Formula & Space group & Case & experiment & Theory & Remark & Result \\
\hline
GePbC$_{2}$ & P$\bar{4}$m2, #115 & - & - & PET-MAD-S 1.6+D3(BJ) (machine-learned potential) & - & stiffness matrix element C44 108.4 GPa; Poisson's ratio (Voigt–Reuss–Hill average) 0.232; speed of sound (longitudinal, polycrystalline) 5.372 km/s; S-wave velocity of the polycrystalline material 3.172 km/s; Debye characteristic temperature from elastic data 425.2 K \\
chalcostibite CuSbS$_{2}$ & - & - & smallest direct gap 1.45 eV (powder, diffuse reflectance) & hybrid DFT (HSE06) & - & theoretical lowest direct bandgap 1.60 eV \\
Sn$_{3}$SeS$_{2}$ & P3, #143 & - & - & DFT (r2SCAN) & - & static dielectric constant 16.6 \\
EuCO$_{3}$ & P2$_{1}$/m, #11 & - & - & DFT (r2SCAN) & - & crystal density 5.35 g/cc; energy above the convex hull of competing phases 16 meV per atom; cohesive energy 6.04 eV per atom \\
hexagonal ReB$_{2}$ & - & uniaxially strained by +0.5% along [0001] & - & DFT-PBEsol & - & ρλ figure of merit for c-axis transport 6.191 10⁻¹⁶ Ω m²; elastic strain energy 0.711 meV per atom; stress along the uniaxial loading direction (positive for tension) 5.110 GPa \\
Th$_{4}$C$_{3}$N & Pm$\bar{3}$m, #221 & - & - & r2SCAN with the coupling to phonons & - & γ (r2SCAN) 12.21 mJ/(mol K²) \\
NiAs-type TiAs & P6$_{3}$/mmc, #194 & - & - & DFT (LDA) & - & DOS within ~0.2 eV of E$_{F}$ 0.789 states/eV per atom; average electron speed at the Fermi level 3.051 10⁵ m/s \\
MgRh2Ga & Fm-3m & - & - & DFT-PBEsol & - & ρ$_{el}$-ph (T = 300 K, lowest-resistivity direction) 3.56 μΩ·cm; resistivity anisotropy ρ$_{max}$/ρ$_{min}$ 1.00; Ziman resistivity ρ$_{e}$-ph at T = 77 K 0.53 μΩ·cm; temperature coefficient of the phonon-limited resistivity at 300 K 0.37 % per K; electron momentum relaxation time at 300 K (Drude model) 39.5 fs; plasma frequency (PBEsol) 5.91 eV \\
Mg2CrH8 & I-42m & - & - & DFT-PBEsol & - & crystal density 2.22 g/cc \\
Cs$_{3}$Br$_{2}$ (cesium bromide) & R$\bar{3}$m, #166 & - & - & vdW-DF3-opt2 & - & exfoliation energy (E$_{exf}$) 14.7 meV Å⁻² \\
BaTaN$_{2}$ (barium tantalum nitride) & P4/nmm, #129 & - & - & DFT (r2SCAN) & - & formation energy -1.18 eV per atom \\
RbNaSeO$_{3}$ & P6$_{3}$mc, #186 & - & - & r2SCAN+rVV10 & - & crystal density 3.95 g/cc; energy above the convex hull of competing phases 27 meV per atom; cohesive energy 3.80 eV per atom \\
γ-CuTi-type ZrAg & - & at p = 6 GPa & - & RPBE & - & DOS within ~0.2 eV of E$_{F}$ 0.560 states/eV per atom; average electron speed at the Fermi level 4.965 10⁵ m/s \\
RbNaO (rubidium sodium oxide) & P4/nmm, #129 & - & - & r2SCAN+rVV10 & - & crystal density 3.96 g/cc; energy above the convex hull of competing phases -17 meV per atom; cohesive energy 2.87 eV per atom \\
InSnTeI & Pmn2$_{1}$, #31 & - & - & DFT (r2SCAN) & - & effective mass of electrons 0.24 m₀ \\
CoCl (cobalt chloride) & Fm$\bar{3}$m, #225 & start: r²SCAN & - & DFT (r2SCAN) & - & starting DFT (r2SCAN) gap for G0W0 1.24 eV \\
W-Ta-Fe compound WTaFe$_{2}$ & Fm$\bar{3}$m, #225 & - & - & EAM (force field) & without LO-TO splitting & highest-frequency Γ mode without LO–TO splitting 242 1/cm \\
cesium hexachlorocerate(IV) & P$\bar{3}$m1, no. 164 & - & - & DFT (r2SCAN) & - & crystal density 3.43 g/cc; energy above the convex hull of competing phases -93 meV per atom; cohesive energy 3.83 eV per atom \\
Co$_{2}$F$_{7}$ (cobalt fluoride) & Cm, #8 & - & - & r2SCAN+U & - & crystal density 3.23 g/cc \\
ordered Ga$_{0.25}$Al$_{0.75}$N & P$\bar{4}$m2, #115 & uniaxially strained by +1% along [001] & - & DFT-PBEsol & - & S-wave velocity of the polycrystalline material 5.372 km/s; Debye characteristic temperature from elastic data 805.3 K \\
ScNiSi (scandium nickel silicide) & Pnma, #62 & - & volume 14.81 Å³/atom (diffraction) & DFT (r2SCAN) & - & volume 14.7 A^3/atom \\
SrZn$_{2}$Sb$_{2}$ (strontium zinc antimonide) & P$\bar{3}$m1, #164 & - & - & r2SCAN+rVV10 & - & total magnetic moment per atom 0.00 Bohr magnetons per atom \\
KIr$_{2}$As$_{2}$ (potassium iridium arsenide) & I4/mmm, #139 & - & - & DFT-PBEsol & - & ρ$_{el}$-ph (T = 300 K, lowest-resistivity direction) 23.82 μΩ·cm; resistivity anisotropy ρ$_{max}$/ρ$_{min}$ 4.23; Ziman resistivity ρ$_{e}$-ph at T = 77 K 5.94 μΩ·cm; temperature coefficient of the phonon-limited resistivity at 300 K 0.35 % per K; electron momentum relaxation time at 300 K (Drude model) 13.1 fs; plasma frequency (PBEsol) 3.42 eV \\
CsCd$_{2}$Sb$_{2}$ (cesium cadmium antimonide) & I4/mmm, #139 & - & - & r2SCAN+rVV10 & - & crystal density 5.91 g/cc; energy above the convex hull of competing phases 27 meV per atom; cohesive energy 2.15 eV per atom; DOS at the Fermi level 0.33 per eV per atom \\